Simulation summary

beta-V2O5 [P21/m] by r2SCAN+rVV10 → four-phonon (4ph) share of scattering among the phonons responsible for heat transport at 300 K from the Peierls–Boltzmann equation in r2SCAN 8 %, lattice thermal conductivity along the most conductive direction at 300 K (dispersion-corrected r2SCAN) 11.7 W m-1 K-1
Ni$_2$MnTeO$_6$ [R3] by r2SCAN+U → ΔE$_f$ -1.45 eV/atom
KLi2Sb [Fm-3m] by GGA-PBEsol → hole conductivity effective mass (directional harmonic mean) 0.228 mₑ, shear modulus (VRH average) 16.15 GPa, Hill-averaged Young's modulus 40.27 GPa, elastic constant C$_{11}$ 58.98 GPa, elastic constant C$_{12}$ 10.26 GPa
2H-LiNbS2 [P63/mmc], -1.5% uniaxial strain along [0001], other dimensions held by HSE → calculated E$_g$ (direct) 2.177 eV
AuCuAl [F$\bar{4}$3m] by LDA → ΔE$_f$ -0.13 eV/atom
Pb(SCN)2 [C2/c], gap: own, wavelength: 589, thickness: 500 by r²SCAN → calculated energy of the absorption threshold above the fundamental gap 0.11 eV, calculated Kane energy E$_P$ of the lowest direct interband transition 1.40 eV, polarization anisotropy of the absorption onset 0.24 eV, absorption coefficient at 589 nm 0.00 per μm, photovoltaic efficiency limit for an absorber thickness of 500 nm 3.9 %, real part of the complex refractive index at 589 nm 2.56
HgBeF$_4$ [I4$_1$/a] by HSE → calculated min. direct gap 5.06 eV
BaAl2ZrO6 [P21/m], at 3 GPa by GGA-PBEsol → hole conductivity effective mass (directional harmonic mean) 1.386 mₑ
CaC2-type BaO$_2$, +2.4% equibiaxial strain in (001) by SevenNet-0 (machine-learned potential) → total energy per atom referenced to zero strain 8.964 meV atom⁻¹, mean biaxial stress (tension positive) 3.220 GPa
NiFeO(AsO$_4$) [C2/c], double counting: following, kelvin: 600 by PBEsol+DMFT at 600 K → relative DMFT spectral weight of the magnetic ions at the poorer gap edge (taken as 0 for no gap or a gap set by a wide band) 0.0 %
Na$_2$Rh$_3$PdB$_4$ [C222] by r²SCAN → mass density 5.94 g/cm^3, energy relative to competing phases 31 meV atom⁻¹, cohesive energy (E$_{coh}$) 5.03 eV/atom, DOS at E$_F$ 0.18 per eV per atom
La$_2$Cu$_3$As$_3$ [P6$_3$22] by r²SCAN → bulk modulus 75 GPa
K2La2Ti3O10 [I4/mmm] by HSE → calculated energy band gap 3.57 eV; vs measured: band gap = 3.63 eV (powder, diffuse reflectance)
K$_7$Se [P4/nmm], nonmagnetic calculation by r²SCAN → mass density 1.18 g/cm^3, cohesive energy (E$_{coh}$) 1.49 eV/atom, DOS at E$_F$ 0.521 per eV per atom
YOsC$_2$ [Cmcm], nonmagnetic calculation by r²SCAN → calculated energy band gap 0.00 eV
SrNbO3 [Im-3] by r²SCAN → mass density 5.79 g/cm^3, energy relative to competing phases 2 meV atom⁻¹, cohesive energy (E$_{coh}$) 6.44 eV/atom, DOS at E$_F$ 0.27 per eV per atom